{"compound": "Mn3Zn3O8", "space_group": "C2/m", "method": "GW (G0W0@HSE06)", "calculated minimum direct energy gap [eV]": 2.47, "calculated band gap including spin-orbit coupling [eV]": 2.07, "VBM splitting between the two spin channels [eV]": 1.70, "absolute energy difference between the majority- and minority-spin CBMs [eV]": 0.93, "quasiparticle weight at the valence band maximum": 0.75, "CBM quasiparticle weight Z": 0.75}
{"compound": "cotunnite (PbCl2)", "space_group": "Pnma", "method": "rev-vdW-DF2", "calculated minimum direct energy gap [eV]": 3.85, "measured": "band gap 4.88 eV (orthorhombic, 298 K)"}
{"compound": "ilmenite-type BiNaO3", "method": "HSE06 hybrid DFT", "calculated minimum direct energy gap [eV]": 2.87, "theoretical density [g/cm³]": 6.47, "decomposition energy ΔEd (compound minus competing phases) [meV/atom]": -7, "measured": "density 6.5 g/cm³ (given as relative density)"}
{"compound": "ZnSbF5", "space_group": "P21/c", "method": "HSE06 hybrid DFT", "calculated minimum direct energy gap [eV]": 5.23, "calculated band gap including spin-orbit coupling [eV]": 5.20, "calculated smallest direct gap including spin–orbit coupling (SOC) [eV]": 5.20}
{"compound": "Rb4RuO4", "space_group": "I4/m", "method": "HSE06 hybrid DFT", "calculated minimum direct energy gap [eV]": 2.20}
{"compound": "ordered Ga0.5Al1.5O3", "space_group": "Cm", "method": "HSE06 hybrid DFT", "calculated minimum direct energy gap [eV]": 6.11, "calculated band gap including spin-orbit coupling [eV]": 5.85, "theoretical density [g/cm³]": 4.23, "decomposition energy ΔEd (compound minus competing phases) [meV/atom]": 29, "measured": "Ga0.5Al1.5O3 (alloy, R-3c): band gap 7.88 eV (film, XPS energy-loss onset)"}
{"compound": "Pa2MgS5", "space_group": "Pbam", "method": "r2SCAN meta-GGA", "calculated minimum direct energy gap [eV]": 0.31, "calculated band gap including spin-orbit coupling [eV]": 0.24}
{"compound": "NbSeSCl2", "space_group": "P-1", "method": "HSE06 hybrid DFT", "calculated minimum direct energy gap [eV]": 2.41}
{"compound": "CaZn2P2", "space_group": "P-3m1", "method": "HSE06+D3", "calculated minimum direct energy gap [eV]": 2.00}
{"compound": "IrSeCl", "space_group": "P3m1", "method": "HSE06 hybrid DFT", "calculated minimum direct energy gap [eV]": 2.64, "calculated band gap including spin-orbit coupling [eV]": 2.13, "calculated smallest direct gap including spin–orbit coupling (SOC) [eV]": 2.17}
{"compound": "Co2RbSbBr8", "space_group": "R-3", "method": "HSE06 hybrid DFT", "calculated minimum direct energy gap [eV]": 3.30, "calculated band gap including spin-orbit coupling [eV]": 3.16}
{"compound": "La5SrF17", "space_group": "Cm", "method": "r2SCAN meta-GGA", "calculated minimum direct energy gap [eV]": 6.97}
{"compound": "TcBr4", "space_group": "Pbca", "method": "HSE06 hybrid DFT", "calculated minimum direct energy gap [eV]": 2.24}
{"compound": "Pb2BaCs2S4", "space_group": "C2/m", "method": "HSE06 hybrid DFT", "calculated minimum direct energy gap [eV]": 1.98, "calculated band gap including spin-orbit coupling [eV]": 1.80, "calculated smallest direct gap including spin–orbit coupling (SOC) [eV]": 1.85}
{"compound": "TiC2O6", "space_group": "Pa-3", "method": "HSE06 hybrid DFT", "calculated minimum direct energy gap [eV]": 3.88}
{"compound": "PtSnN4H12Cl6", "space_group": "Cmce", "method": "HSE06 hybrid DFT", "calculated minimum direct energy gap [eV]": 3.26, "calculated band gap including spin-orbit coupling [eV]": 3.00, "calculated smallest direct gap including spin–orbit coupling (SOC) [eV]": 3.00}
{"compound": "CaSi6N8", "space_group": "Imm2", "method": "HSE06 hybrid DFT", "calculated minimum direct energy gap [eV]": 4.83, "calculated band gap including spin-orbit coupling [eV]": 4.44}
{"compound": "Zn3SbBr3", "space_group": "Pm", "method": "HSE06 hybrid DFT", "calculated minimum direct energy gap [eV]": 1.54, "calculated band gap including spin-orbit coupling [eV]": 1.51, "calculated smallest direct gap including spin–orbit coupling (SOC) [eV]": 1.51}
{"compound": "C8H8Br2", "space_group": "P21/c", "method": "HSE06 hybrid DFT", "calculated minimum direct energy gap [eV]": 4.60, "calculated band gap including spin-orbit coupling [eV]": 4.56}
{"compound": "C12H13N7O3", "space_group": "P-1", "method": "HSE06 hybrid DFT", "calculated minimum direct energy gap [eV]": 3.39, "calculated band gap including spin-orbit coupling [eV]": 3.37}
{"compound": "CoCuS2", "space_group": "R3m", "method": "r²SCAN+rVV10", "calculated minimum direct energy gap [eV]": 0.83}
{"compound": "C8N4S3", "space_group": "P21/c", "method": "HSE06 hybrid DFT", "calculated minimum direct energy gap [eV]": 2.34, "calculated band gap including spin-orbit coupling [eV]": 2.34}
{"compound": "IrLi8O6", "space_group": "R-3", "method": "HSE06 hybrid DFT", "calculated minimum direct energy gap [eV]": 1.62}
{"compound": "ScSeI", "space_group": "Pmmn", "method": "r²SCAN+rVV10", "calculated minimum direct energy gap [eV]": 1.76, "calculated band gap including spin-orbit coupling [eV]": 1.50}
{"compound": "vacancy-ordered double perovskite Cs2TeBr6", "space_group": "Fm-3m", "method": "HSE06 hybrid DFT", "calculated minimum direct energy gap [eV]": 2.81, "calculated band gap including spin-orbit coupling [eV]": 2.42, "calculated smallest direct gap including spin–orbit coupling (SOC) [eV]": 2.69, "measured": "optical gap 2.68 eV (powder, UV-visible absorption)"}
{"compound": "BaAsF7", "space_group": "P-1", "method": "GW (G0W0@r²SCAN)", "calculated minimum direct energy gap [eV]": 8.96, "quasiparticle weight at the valence band maximum": 0.80, "CBM quasiparticle weight Z": 0.87, "calculated band gap including spin-orbit coupling [eV]": 8.95, "calculated smallest direct gap including spin–orbit coupling (SOC) [eV]": 8.95}
{"compound": "AlInK2Se4", "space_group": "I-4", "method": "r²SCAN+rVV10", "calculated minimum direct energy gap [eV]": 2.43}
{"compound": "Cu3K2FrP2", "space_group": "R-3m", "method": "HSE06 hybrid DFT", "calculated minimum direct energy gap [eV]": 1.93, "calculated band gap including spin-orbit coupling [eV]": 1.93, "calculated smallest direct gap including spin–orbit coupling (SOC) [eV]": 1.93}
{"compound": "Zr2ON2", "space_group": "P1", "method": "HSE06 hybrid DFT", "calculated minimum direct energy gap [eV]": 2.88, "calculated band gap including spin-orbit coupling [eV]": 2.65}
{"compound": "AgBF4Cl", "space_group": "P4/nmm", "method": "HSE06 hybrid DFT", "calculated minimum direct energy gap [eV]": 1.53}
{"compound": "Mg4Sc3Sb2N9", "space_group": "C2/m", "method": "HSE06 hybrid DFT", "calculated minimum direct energy gap [eV]": 2.55, "calculated band gap including spin-orbit coupling [eV]": 2.55}
{"compound": "P4ON6", "space_group": "Pc", "method": "HSE06 hybrid DFT", "calculated minimum direct energy gap [eV]": 6.04, "calculated band gap including spin-orbit coupling [eV]": 5.89}